Formula & Symmetry & System & Theory & Volume [Å³ per atom] & measured \\
\hline
Ti3Mo2In & P4/mmm & - & r2SCAN & 17 & - \\
Mn$_{11}$O$_{16}$ & P2 & - & r²SCAN+U & 11 & - \\
KAlH4 & Ama2 & - & r2SCAN & 15 & KAlH4 (I41/a): volume 15.62 Å³/atom (diffraction) \\
lead difluoride & Fm$\bar{3}$m & - & PBE & 18 & volume 17.46 Å³/atom (diffraction) \\
Ba$_{2}$WO$_{5}$ & P4mm & - & r2SCAN & 18 & - \\
CsCl-type IrAl & - & - & PBEsol & 13 & - \\
zinc blende SiGe & - & under biaxial strain of -0.5% in the (001) plane & CHGNet 0.3.0 (machine-learned potential) & 22 & - \\
Zn$_{2}$STe & R3m & under biaxial strain of +0.75% in the (0001) plane & MACE-MPA-0+D3(BJ) (machine-learned potential) & 24 & - \\
Ru$_{4}$TiAl$_{3}$ & Im$\bar{3}$m & - & r2SCAN & 14 & - \\
TiNb$_{4}$ & I4/m & - & r2SCAN & 18 & - \\
La$_{2}$BeNiO$_{5}$ & Imma & - & r²SCAN+U & 12 & - \\
K2UO4 & I4/mmm & - & PBE & 18 & volume 17.62 Å³/atom (diffraction) \\
body-centered cubic vanadium & - & under 16 GPa & PBEsol & 12 & V (Im-3m) at ambient pressure: volume 13.85 Å³/atom (diffraction) \\
Na$_{2}$MoO$_{3}$(SeO$_{3}$) & P6$_{3}$ & - & r²SCAN+U & 15 & Na2MoO3(SeO3) (P213): volume 14.69 Å³/atom (diffraction) \\
Li$_{7}$Mg$_{4}$N$_{5}$ & R3m & - & r2SCAN & 10 & - \\
wurtzite beryllia & - & under biaxial strain of -1.5% in the (0001) plane & Tersoff (force field) & 7 & unstrained BeO (P63mc): volume 6.90 Å³/atom (diffraction) \\
CaLaAl$_{4}$ & F$\bar{4}$3m & - & r2SCAN & 22 & - \\
Ca3V2O8 & C2/m & - & r2SCAN & 13 & - \\
Ni$_{3}$Bi$_{4}$ & C2/m & - & PBE & 22 & - \\
B1 rubidium iodide & - & - & PBE & 53 & volume 49.21 Å³/atom (diffraction) \\
CaMnO2 & I41/amd & - & HSE06 & 12 & - \\
rock-salt LaS & Fm-3m & at 1 GPa & PBE+D3 & 24 & LaS (Fm-3m) at ambient pressure: volume 24.24 Å³/atom (diffraction) \\
KAgSe & I4$_{1}$/amd & - & PBE & 41 & KAgSe (P4/nmm): volume 25.84 Å³/atom (diffraction) \\
sodium ferrate(IV) & C2/c & - & r²SCANh & 14 & Na4FeO4 (P-1): volume 13.48 Å³/atom (diffraction) \\
L12 MnNi3 & Pm-3m & - & PBEsol & 11 & volume 11.60 Å³/atom (diffraction) \\
potassium cyanide & C2/m & - & r2SCAN & 19 & - \\
MgPd$_{2}$In$_{2}$ & P$\bar{3}$m1 & - & r2SCAN & 19 & - \\
RuVO4 & Cm & - & r2SCAN & 10 & - \\
YbHgF$_{4}$ & I4$_{1}$/amd & - & PBE & 15 & - \\
NbI$_{2}$Cl$_{3}$ & P$\bar{1}$ & - & r²SCAN+rVV10 & 31 & - \\
Cs3NaF4 & Pm-3m & - & PBE & 26 & - \\
LaYBr$_{2}$ & P$\bar{3}$m1 & - & r²SCAN+rVV10 & 26 & - \\